BaTe3O7 (#14), 300 K by r2SCAN meta-GGA -> frequency at 50% cumulative lattice thermal conductivity 33 1/cm, frequency at 90% cumulative lattice thermal conductivity 254 1/cm
F-43m CdTe(110) on R-3m KPrO2(0001) by r2SCAN+rVV10 -> separation work 0.32 J/m², shortest distance across the interface 3.25 Å, interface dipole 2.22 eV
InGaGeF6 (#156) by r2SCAN+rVV10 shifted to the HSE06 gap -> n⊥c (λ = 589 nm) 1.76, c-axis refractive index at 589 nm 1.71
Rb2PbHgF6 (Fm-3m) by r2SCAN meta-GGA -> energy above hull (E_hull) 35 meV/atom, E_coh 3.41 eV/atom, ρ_calc 5.67 g/cc, formation energy with SOC -2.363 eV/atom
ScTi2O(0 0 1) slab (#129) by r2SCAN meta-GGA -> E_surf 1.11 J/m²
In4SbPBi2 (#82) by AM05 -> excess enthalpy over a mechanical mixture of I-42d In2SbBi and I-42d In2PBi 6.700 meV/atom
EuCrGeO5 (#55) by r2SCAN+U -> magnetic moment per atom 0.00 Bohr magnetons per atom
Ag2Cu2TiS4 (#121), mobile holes (h⁺) by r2SCAN+SOC -> Seebeck coefficient at 600 K and a carrier concentration of 1e+18 cm⁻³ 716 μV K⁻¹, Seebeck coefficient at 600 K and a carrier concentration of 1e+19 cm⁻³ 518 μV K⁻¹, Seebeck coefficient at 600 K and a carrier concentration of 1e+20 cm⁻³ 322 μV K⁻¹, Seebeck coefficient at 600 K and a carrier concentration of 1e+21 cm⁻³ 149 μV K⁻¹
ScPt9Sn2 (#123) by r2SCAN meta-GGA -> Sn 5p orbital occupancy per atom 2.5, tin 5p band centre (filled states only, Fermi level at zero) -5.32 eV
YAl2(BO3)2(OH)3 (#143) by r2SCAN+rVV10 -> magnetic moment per atom 0.00 Bohr magnetons per atom
TiSi (#225) by time-dependent r2SCAN -> energy of the dominant peak in the electron energy-loss spectrum from time-dependent DFT 18.4 eV
V6WMo (Amm2) by r2SCAN meta-GGA -> C44 44.7 GPa, C55 87.1 GPa, C66 42.5 GPa
CsNb6I11 (#182) by r2SCAN+rVV10 -> atomic volume 35.1 A^3/atom; vs measured: volume = 34.67 Å³/atom (diffraction)
La2Pd (#62) by r2SCAN meta-GGA -> average net Bader charge per La atom 1.02 e, average net Bader charge per Pd atom -2.03 e
Ta2NiSe5 (#63), mobile holes (h⁺) by r2SCAN+SOC (remark: The undoped crystal's own electrons and holes change the coefficient by 10 μV/K or more up to 10²⁰ per cm³ at 300 K, up to 10²¹ at 600 K and up to 10²¹ at 900 K, and the second set's often at heavier doping and lower temperature too. Those values, of which some even have their sign reversed, hang on the overlap, and on giving electrons and holes the same relaxation time. r2SCAN can close a real gap) -> Seebeck coefficient at 300 K and a carrier concentration of 1e+20 cm⁻³ 14 μV K⁻¹, Seebeck coefficient at 300 K and a carrier concentration of 1e+21 cm⁻³ 27 μV K⁻¹
AlSb(001) contacted by FeGe by r2SCAN meta-GGA -> interfacial energy per unit area (γ_int) 1.19 J/m²